Task: estimate the a learned potential, harmonic, at constant volume, without any electrons' part, on a structure that the potential relaxed and DFT didn't result for calcium ferrite-type Al2MgO4.
Answer: harmonic vibrational heat capacity at T = 298 K using a machine-learning force field (MLFF) 115.5 J/(mol K)
Experimentally, Al2MgO4 (Fd-3m) has a heat capacity of 115.9 J/(mol K) (298.15 K, evaluated compilation).